Crystal & Space group & System & Method & Remark & Result & measured \\
\hline
SrCuIn6 & P4/mmm & - & r²SCAN & - & average volume per atom 25.8 Å³/atom & - \\
La$_{2}$GeWO$_{8}$ & I$\bar{4}$, tetragonal & electrons & r2SCAN + SOC & - & thermopower S with 1e+18 carriers/cm³ at 600 K -732 uV/K; thermopower S with 1e+19 carriers/cm³ at 600 K -534 uV/K; thermopower S with 1e+20 carriers/cm³ at 600 K -335 uV/K; thermopower S with 1e+21 carriers/cm³ at 600 K -140 uV/K & - \\
CaLa2MgRu & P4/mmm & - & r²SCAN & - & La–Ru nearest-neighbor distance 2.70 angstrom; Mg–Ru nearest-neighbor distance 2.77 angstrom; Ca–Mg nearest-neighbor distance 3.82 angstrom & - \\
LaAgZnIn & F-43m & - & SCAN & - & calculated energy band gap 0.00 eV & - \\
BaPd$_{2}$Al & Pmmn, orthorhombic & - & r²SCAN & - & elastic constant C$_{44}$ 15.2 GPa; elastic constant C$_{55}$ 10.5 GPa; elastic constant C$_{66}$ 28.3 GPa & - \\
MnTe$_{2}$S$_{6}$ & C2/m, monoclinic & 300 K & r2SCAN+rVV10 & - & median group velocity v$_{g}$ of the heat carriers in the direction of maximum thermal conductivity 2.6 km s⁻¹; median phonon scattering time for heat-carrying modes in the direction of best heat conduction 6.5 ps & - \\
NbPd$_{4}$ & I4/m, tetragonal & biaxial ε$_{∥}$ = -0.5%, (001) plane & PET-OMat-S (machine-learned potential) & - & average volume per atom 15.6 Å³/atom & - \\
AgIn4GaSe8 & P-42m & - & r2SCAN+rVV10 & - & compression modulus 34 GPa & - \\
Cr$_{2}$Ti$_{5}$O$_{13}$ & P$\bar{1}$, triclinic & - & r2SCAN+U & - & calculated direct band gap 1.77 eV & - \\
SiN$_{2}$ & Pa$\bar{3}$, cubic & P replacing N & HSE & - & charge-state transition level (2+/+) referenced to the VBM 0.09 eV; charge-state transition level (2+/+) under the CBM 6.64 eV; charge-state transition level (+/0) referenced to the VBM 0.60 eV; charge-state transition level (+/0) under the CBM 6.13 eV & - \\
KGaCr$_{2}$O$_{8}$ & C2/m, monoclinic & - & r²SCAN & - & calculated energy band gap 2.63 eV & - \\
ZrB$_{12}$ & Fm$\bar{3}$m, cubic & (0 0 1)-oriented surface, film thickness 7.4 Å & sX-LDA & - & electronic density of states near the Fermi level (within about 0.2 eV) 0.205 states/eV per atom & - \\
MgFePd$_{6}$ & P4/mmm, tetragonal & biaxial ε$_{∥}$ = +1%, (001) plane & MVS & - & net magnetic moment μ 0.56 μB/atom & - \\
GaAl$_{3}$N$_{4}$ & Pmn2$_{1}$, orthorhombic & (1 1 0)-oriented surface, GaN termination above AlN & r²SCAN & - & occupied surface-state energy referenced to the valence band top 0.22 eV; offset of the empty surface band minimum below the bulk CBM 0.65 eV; isotropic surface stress f (tensile positive) -1.1 N/m & - \\
crystalline W$_{3}$Al gate electrode on Al$_{2}$O$_{3}$, with 7 O/nm² at the interface & - & - & r²SCAN & a learned potential made the glass; this method failed its lab check & effective work function (EWF) 4.272 eV & - \\
zircon-type HfSiO$_{4}$ & - & Fe replacing Si, 1 out of 8 & HSE & doubtful: the run may have ended in a false, metastable or unconverged electronic or spin state & calculated widest gap in the density of states around E$_{F}$ 2.930 eV; calculated occupied-unoccupied gap 2.930 eV; total spin magnetic moment of the cell 2 Bohr magnetons; highest spin moment of any atom 1.732 Bohr magnetons & undoped HfSiO4 (amorphous): band gap 6.0 eV \\
tetragonal spinel ZnV$_{2}$O$_{4}$ & - & biaxial ε$_{∥}$ = +1%, (100) plane & GGA-PBEsol & - & average volume per atom 10.4 Å³/atom & unstrained ZnV2O4 (Fd-3m): volume 10.62 Å³/atom (diffraction) \\
MgZnSSe & Pm, monoclinic & biaxially strained by +1.6% in the (001) plane, cell otherwise fixed & PET-MAD-S 1.6+D3(BJ) (machine-learned potential) & - & ΔE vs. the undeformed cell 5.030 meV per atom; mean biaxial stress (tension positive) 2.177 GPa & - \\
Zr$_{2}$InSb$_{3}$ & P$\bar{4}$m2, tetragonal & - & r²SCAN & - & Zr 4d orbital occupancy per atom 3.2; zirconium 4d band centre (filled states only, Fermi level at zero) -1.95 eV; In 5s orbital occupancy per atom 1.2; indium 5s band centre (filled states only, Fermi level at zero) -5.94 eV; In 5p orbital occupancy per atom 2.1; Sb 5s orbital occupancy per atom 1.6 & - \\
Na$_{4}$Y$_{3}$CrS$_{8}$ & R$\bar{3}$m, rhombohedral & - & r2SCAN + SOC & - & magneto-crystalline anisotropy energy density K$_{MCA}$ 0.011 MJ/m³; magnetic anisotropy ΔE 0.024 meV per magnetic atom & - \\
W$_{2}$Mo$_{6}$Cr & P$\bar{3}$m1, trigonal & - & r²SCAN & - & shortest Mo–Mo bond length 2.65 angstrom; Mo–Cr nearest-neighbor distance 2.69 angstrom; W–Mo nearest-neighbor distance 2.71 angstrom & - \\
amorphous Si-N-C (25 at.% N and 23 at.% C, balance Si, 2.590 g/cc) & - & - & r2SCAN+rVV10 & a learned potential made the glass & dielectric constant (electronic part) 7.80; static dielectric constant 13.1 & - \\
Zr$_{32}$C$_{31}$ & Pm$\bar{3}$m, cubic & - & r²SCAN & - & Zr 4d orbital occupancy per atom 2.7; C 2p orbital occupancy per atom 3.3; carbon 2p band centre (filled states only, Fermi level at zero) -2.63 eV & - \\
YF$_{3}$ & P6$_{3}$/m, hexagonal & O replacing F & r2SCAN with HSE06 band edges & - & PL FWHM (300 K, electron capture, initial charge 0) 0.82 eV & - \\
LiMnFeO$_{3}$ & Cm, monoclinic & - & r2SCAN+U & - & average volume per atom 11.8 Å³/atom & - \\
SrYCuTe3 & Pnma & - & r2SCAN+rVV10 & - & electric field gradient V$_{zz}$ at Sr -1.91 ×10²¹ V/m²; EFG asymmetry (Sr) 0.23; magnitude of e²qQ/h at the Sr site 14.1 MHz; highest NQR transition frequency for Sr 2.34 MHz; electric field gradient V$_{zz}$ at Y 0.65 ×10²¹ V/m²; EFG asymmetry (Y) 0.89 & - \\
Ge$_{2}$Sn$_{4}$SiC & Amm2, orthorhombic & +1.6% strain applied along the [100] axis & WC & - & electronic density of states near the Fermi level (within about 0.2 eV) 0.217 states/eV per atom & - \\
ScIn3AlN5 & Imm2 & +3% biaxial strain in the (001) plane, other dimensions held & DSH & - & calculated lowest direct band-gap energy E$_{dir}$ 1.585 eV & - \\
monoclinic In$_{2}$Ge$_{2}$O$_{7}$ & - & holes & HSE06 + SOC & - & thermopower S with 1e+18 carriers/cm³ at room temperature 703 uV/K; thermopower S with 1e+19 carriers/cm³ at room temperature 505 uV/K; thermopower S with 1e+20 carriers/cm³ at room temperature 309 uV/K; thermopower S with 1e+21 carriers/cm³ at room temperature 136 uV/K & - \\
Sr$_{8}$CaCu$_{4}$Re$_{3}$O$_{24}$ & Pm$\bar{3}$m, cubic & - & r2SCAN shifted to the HSE06 gap & - & direct absorption coefficient at 589 nm 0.00 per μm; ideal solar cell efficiency for a 0.5 μm thick absorber with direct absorption only 20.4 % & - \\
Ba$_{3}$Sb$_{4}$ & Fdd2, orthorhombic & - & r2SCAN+rVV10 & - & average electron effective mass 0.44 m_0 & - \\
MgGa$_{2}$SiN$_{4}$ & I$\bar{4}$2m, tetragonal & (1 0 1)-oriented surface, half a layer of Mg termination above N, from the bulk band edges & r²SCAN & - & surface electron affinity χ 2.24 eV & - \\